compound, source, unit-cell volume
"C9H11NOS (P-1, Z = 2, 223 K, diffraction)", measured, "461.4 Å³, or 10.03 Å³ per atom"
"MnAs (NiAs type, P63/mmc, 4 atoms per cell, powder X-ray diffraction)", measured, "68.37 Å³, or 17.09 Å³ per atom"
"CsPbF3 (Pm-3m, Z = 1, 298 K, neutron powder diffraction)", measured, "110.8 Å³, or 22.16 Å³ per atom"
"GaAsO4 (α-quartz structure, P3121, Z = 3, 373 K, diffraction)", measured, "245.4 Å³, or 13.63 Å³ per atom"